DFT results

C16H12BrMnN2O3S (space group P-1, No. 2) / r²SCAN+rVV10 / main component Vzz of the EFG tensor at Mn: 3.81 ×10²¹ V/m² / ηQ(Mn): 0.61 / magnitude of CQ(Mn): 30.4 MHz / highest-frequency Mn NQR line: 8.57 MHz / main component Vzz of the EFG tensor at S: -23.3 ×10²¹ V/m² / ηQ(S): 0.80
PtRuZrSc (space group F-43m, No. 216), biaxial ε∥ = +1%, (001) plane / r2SCAN / lowest Γ-point phonon frequency excluding acoustic modes (imaginary reported as negative): 109.6 cm⁻¹
In2Te2S (space group Imm2, No. 44) / r²SCAN+rVV10 / energy above the convex hull: 45 meV/atom / cohesive energy per atom: 3.17 eV per atom / density ρ: 5.25 g/cm^3 / formation enthalpy with spin-orbit coupling: -0.489 eV per atom
Al4ZnIr5 (space group P4/mmm, No. 123) / r2SCAN / real part of the dielectric function at 633 nm: 1.5 / ε2 at 633 nm: 15
GaAgGeTe4 (space group I-4, No. 82) / r²SCAN+rVV10 / energy above the convex hull: 0.0 meV/atom / cohesive energy per atom: 3.10 eV per atom / density ρ: 5.86 g/cm^3 / formation enthalpy with spin-orbit coupling: -0.198 eV per atom
Pt2MgScCa (space group I-4m2, No. 119) / r2SCAN / mean interband ε″ (800–2500 nm): 25
Tm2O2S (space group P-3m1) / r2SCAN / phonon free energy at 50 K: 52 meV/atom / phonon free energy at 100 K: 50 meV/atom / phonon free energy at 200 K: 38 meV/atom / phonon free energy at 298 K: 18 meV/atom / phonon free energy at 600 K: -84 meV/atom / phonon free energy at 1000 K: -277 meV/atom
TiNb2Ba3O9 (space group P-3m1, No. 164), neutral Ba vacancy (V_{Ba}) (site 1 of 2), 30-site supercell / WC / average DOS within approximately ±0.4 eV of the Fermi level: 0.178 states/eV per atom
chalcopyrite AgAlSe2 (space group I-42d) / r2SCAN / dE_g/dT at room temperature: -0.32 meV/K / ΔEg(ZPR): -89 meV / total bandgap shift (zero-point + thermal) at room temperature: -143 meV / ΔEg (0 K → 300 K): -54 meV / mean ε∞: 6.10
h-BN (space group P6_3/mmc, No. 194), complex formed by Mg at the B position and a N vacancy (Mg_{B}–V_{N}) / PBE0 (remark: at or just beyond a band edge in HSE06) / (+/2+) double donor level above the valence band: 0.33 eV / (+/2+) double donor level below the conduction band: 5.97 eV
TiCaO3 (space group P2_1/c, No. 14) / r2SCAN / computed band gap: 4.07 eV; vs measured: TiCaO3 (Pnma): band gap = 3.4 eV (single crystal)
SrLaCoO4 (space group I4mm) / r²SCAN+U / rms vibrational amplitude of strontium in the c direction at 298 K: 0.060 Å / 298 K rms displacement ⟨u_⊥c²⟩^(1/2) of strontium atoms: 0.072 Å / rms vibrational amplitude of lanthanum in the c direction at 298 K: 0.056 Å / 298 K rms displacement ⟨u_⊥c²⟩^(1/2) of lanthanum atoms: 0.065 Å / rms vibrational amplitude of cobalt in the c direction at 298 K: 0.055 Å / 298 K rms displacement ⟨u_⊥c²⟩^(1/2) of cobalt atoms: 0.047 Å
PtSeTe (space group P3m1, No. 156), neutral Se vacancy (V_{Se}) (site 4 of 5), 45-site supercell / rVV10 / average DOS within approximately ±0.4 eV of the Fermi level: 0.404 states/eV per atom
Sn3In3Sr2BaH3 (space group R3, No. 146) / PBEsol / reciprocal of the direction-averaged inverse hole effective mass: 0.088 m_0 / modulus of rigidity (Hill average): 27.27 GPa / aggregate Young's modulus Y (VRH): 66.28 GPa / highest Γ-point phonon frequency of the simulation cell: 1082 cm⁻¹ / enthalpy of mixing ΔH_mix from the P3m1 end members BaInSnH and SrInSnH: -0.067 meV/atom / Hill-averaged Poisson ratio: 0.215
MgBa4 (space group I4/mmm, No. 139) / r2SCAN / formation energy per atom: -0.03 eV per atom
La2CoFeO6 (space group R-3), (10-11) surface, ending in half a plane of Co over O, from the bulk band edges / r²SCAN+U / surface electron affinity χ: 2.50 eV